Crystal  Space group  Case  experimental value  Method  Electronic heat capacity coefficient γ [mJ/(mol K²)]
tetragonal Co₃Rh₅  P4/mmm  -  -  PBEsol+DMFT  65.192
tetragonal NbWO₄  I4₁md  -  -  PBEsol+DMFT  5.730
delta-Al₃Ni₂  -  +0.75% [1-100]/[0001] shear strain  -  PBEsol+DMFT  3.355
orthorhombic TaNbGe  Pnma  -  -  PBEsol+DMFT  3.210
orthorhombic Zr₂Nb₂CN₃  Imm2  -  -  PBEsol+DMFT  10.008
tetragonal ordered W₀.₄Mo₀.₆  I4/mmm  -  -  PBEsol+DMFT  1.256
monoclinic Cu₂Co₂TiSnSe₈  C2/m  -  -  PBEsol+DMFT  8.47
monoclinic VWCN  Pm  keeping the TaWCN lattice  -  PBEsol+DMFT  1.208
RuIr₂Co₂  -  (0001)-oriented film, slab thickness of about 10 Å, indexed in the ordered cell, Ir atoms nearest the surface replaced with Rh  -  PBEsol+DMFT  58.05
tetragonal Pt₄Ni₅  I4/mmm  (100)-oriented surface, thickness t = 7.8 Å  -  PBEsol+DMFT  93.96
tetragonal NbIr  P4/mmm  under biaxial strain of -2.4% in the (100) plane, other dimensions fixed  -  PBEsol+DMFT  3.862
monoclinic CsTiSe₂  C2/c  -1% (100) biaxial strain  -  PBEsol+DMFT  23.828
TiRhCoNi  Pmmm  -  -  PBEsol+DMFT  20.612
orthorhombic Ti₂LiSn  Cmmm  -  -  PBEsol+DMFT  14.508
tetragonal Co₂PtNi  I4/mmm  -  -  PBEsol+DMFT  72.04
tetragonal NbRh₂Zn  I4/mmm  (100)-oriented surface, thickness t = 4.0 Å  -  PBEsol+DMFT  12.540
tetragonal Cr₇Pb  I4/mmm  keeping the Cr₇Ga lattice  -  PBEsol+DMFT  18.864
orthorhombic Mo₂In₃Sb  Fmm2  -  -  PBEsol+DMFT  6.366
rhombohedral Hf₂TaV₃N₆  R32  -  -  PBEsol+DMFT  13.74
ScTiSi  -  (001)-oriented film, with a thickness of about 7 Å, orientation given in the ordered crystal's own axes  -  PBEsol+DMFT  7.629
WC-type molybdenum phosphide (MoP)  -  -  Sommerfeld coefficient = 2.38 mJ/(mol K²) (from the heat capacity, on a single crystal)  PBEsol+DMFT  2.010
CoNi  P-6m2  (11-20) surface, 6.1 Å film  -  PBEsol+DMFT  58.06
trigonal TiNb₂WN₄  P3m1  -  -  PBEsol+DMFT  5.384
MoFeIrPb  R3m  on the lattice of MoFeIrGe  -  PBEsol+DMFT  68.68
trigonal Ti₆O  P-31m  uniaxial strain ε = -1% along [11-20]  -  PBEsol+DMFT  13.811
Fe₂Ge  -  (110)-oriented film, ~11 Å thick, outermost Fe replaced by Ru  -  PBEsol+DMFT  51.27
monoclinic Ni₄In₂SnSb  Pm  keeping the Cu₄In₂SnSb lattice  -  PBEsol+DMFT  14.088
orthorhombic CoNiAs  Pnma  -  -  PBEsol+DMFT  2.853
cubic Rh₇Ga  Fm-3m  keeping the Co₇Ga lattice  -  PBEsol+DMFT  16.088
hexagonal Ni₃Co  P6₃/mmc  -  -  PBEsol+DMFT  97.96
cubic VFe₃  Pm-3m  uniaxial strain ε = +1% along [111]  -  PBEsol+DMFT  47.28
monoclinic Y₂ScNiZn₂  P2/m  -  -  PBEsol+DMFT  9.948